Computed values

According to PET-MAD-S 1.6 (machine-learned potential), NbMo2Pt (P4_2/mmc, no. 131) (remark: without LO-TO splitting) has a maximum zone-center phonon frequency (no LO-TO splitting) of 303 cm^-1.
Experiment gives KSeCN (P21/c) a highest zone-centre phonon of 2074 cm⁻¹ (powder, Raman). According to r²SCAN+rVV10, KSeCN (potassium selenocyanate) (P2_1/c, no. 14) (remark: without LO-TO splitting) has a maximum zone-center phonon frequency (no LO-TO splitting) of 2106 cm^-1.
According to GGA-PBEsol, FeAs2 (Pnnm) (remark: without LO-TO splitting) has a maximum zone-center phonon frequency (no LO-TO splitting) of 342 cm^-1.
Experimentally, AlAs (F-43m) has a highest zone-centre phonon of 363 cm⁻¹ (zinc blende, Raman). At the GGA-PBEsol level, AlAs (aluminum arsenide) (remark: without LO-TO splitting) shows a maximum zone-center phonon frequency (no LO-TO splitting) of 353 cm^-1.
At the r²SCAN+rVV10 level, AgPbBiSe3 (P3m1) (remark: without LO-TO splitting) shows a maximum zone-center phonon frequency (no LO-TO splitting) of 168 cm^-1.
According to PET-OMAD-S (machine-learned potential), TlSe-type thallium indium diselenide (remark: without LO-TO splitting) has a maximum zone-center phonon frequency (no LO-TO splitting) of 227 cm^-1.
According to GGA-PBEsol, perovskite MgCNi3 (remark: without LO-TO splitting) has a maximum zone-center phonon frequency (no LO-TO splitting) of 607 cm^-1.
At the GFN1-xTB (tight binding) level, B6N5Sb (R32) (remark: doubtful: it relaxed to a cell whose proportions differ from the given one's by over 8%; without LO-TO splitting) shows a maximum zone-center phonon frequency (no LO-TO splitting) of 1375 cm^-1.
According to SevenNet-0 (machine-learned potential), TiNi2Pt (Fm-3m) (remark: without LO-TO splitting) has a maximum zone-center phonon frequency (no LO-TO splitting) of 178 cm^-1.
According to HSE, CsLu(CO3)2 (R-3m, no. 166) (remark: without LO-TO splitting) has a maximum zone-center phonon frequency (no LO-TO splitting) of 1475 cm^-1.
At the PET-OMAD-S (machine-learned potential) level, B2 MgTl (Pm-3m, no. 221) (remark: without LO-TO splitting) shows a maximum zone-center phonon frequency (no LO-TO splitting) of 151 cm^-1.
At the PET-MAD-S 1.6 (machine-learned potential) level, Hf3Zr4C2N5 (I4mm) (remark: without LO-TO splitting) shows a maximum zone-center phonon frequency (no LO-TO splitting) of 559 cm^-1.
When CeO2 (Fm-3m) is measured, the highest zone-centre phonon is 465 cm⁻¹ (fluorite). According to GGA-PBEsol, ceria (cerium dioxide) (remark: without LO-TO splitting) has a maximum zone-center phonon frequency (no LO-TO splitting) of 435 cm^-1.
At the GGA-PBEsol level, β-PdCu (+2% [110] uniaxial strain, lateral dimensions fixed) (remark: without LO-TO splitting) shows a maximum zone-center phonon frequency (no LO-TO splitting) of 224 cm^-1.
At the GGA-PBEsol level, ordered Sc0.25Al0.5Ga0.25N (R-3m, no. 166) (remark: without LO-TO splitting) shows a maximum zone-center phonon frequency (no LO-TO splitting) of 758 cm^-1.
At the GGA-PBEsol level, Cd3SSeTe (Cm, no. 8) (remark: without LO-TO splitting) shows a maximum zone-center phonon frequency (no LO-TO splitting) of 267 cm^-1.